Calculated properties

- AgNO3 (R3c): rev-vdW-DF2 average volume per atom 12.8 A^3/atom [measured: AgNO3 (Pbca): volume 12.97 Å³/atom (diffraction)]
- rhombohedral ScTiO₃ (R3̄): r2SCAN+U rigidity modulus 58 GPa, modulus of elasticity 158 GPa
- cubic Co₇Al (Fm3̄m): SCAN (remark: doubtful: it includes the strain energy of another functional's geometry) E_f -0.17 eV per atom
- tetragonal Mg₁₄NiVO₁₆ (P4/mmm), at T = 600 K: r2SCAN+U lattice thermal conductivity (κ_l) along [100] 15 W/(m K), lattice thermal conductivity along the b axis 15 W/(m K), phonon thermal conductivity parallel to c 16 W/(m K)
- scheelite DyVO₄: r2SCAN C16 28.8 GPa
- trigonal Hf₄Au₂CN (P3̄m1): r2SCAN L* 73, CIELAB a* 9, yellowness (b*) -1, CIELAB chroma 9
- rhombohedral Sb₂TeSe₂ (R3m), Seᵢ center, at the allowed chemical potentials that minimize its formation energy: r2SCAN+rVV10 with HSE06 band edges E_form at the VBM (q = +2) 1.77 eV, E_form at the VBM (q = 0) 1.53 eV, E_form at the VBM (q = -2) 3.63 eV
- triclinic Tl(H₂S)(SH) (P1̄): r2SCAN with spin–orbit coupling spin-orbit-induced spin splitting in the valence band 0.00 meV, spin-splitting coefficient α_VB 0.00 eV Å, energy separation of the spin-split conduction bands 0.00 meV, conduction-band spin-splitting coefficient α 0.00 eV Å